LaW2Si2C [P4/mmm, No. 123] by r²SCAN → formation energy -0.42 eV atom⁻¹
YCoMn [Pmma, No. 51] by PET-OMat-S (machine-learned potential) → formation energy -0.03 eV atom⁻¹
MoCrP [P-62m, No. 189] by r²SCAN → magnetic moment 0.00 μB per atom
YUS4 [C2/m, No. 12] by r²SCAN+rVV10 → mean atomic volume 26.4 Å3/atom
FeCoNi2 [P4/mmm] by GGA-PBEsol → mean atomic volume 10.6 Å3/atom
C3H10ClN3S [P-1, No. 2] by r²SCAN+rVV10 → mean atomic volume 9.7 Å3/atom; vs measured: volume 10.10 Å³/atom (293 K, diffraction)
Cs4ScPu3S8 [R-3m, No. 166] by r²SCAN+rVV10 → volume magnetization μ0M 0.38 T
vertical Mo0.75W0.25S2/MoS2 heterostructure of monolayers by r²SCAN+rVV10 → interlayer binding energy 17.75 meV/Å^2, interlayer distance 3.404 Å, interface dipole (ID) 0.003 eV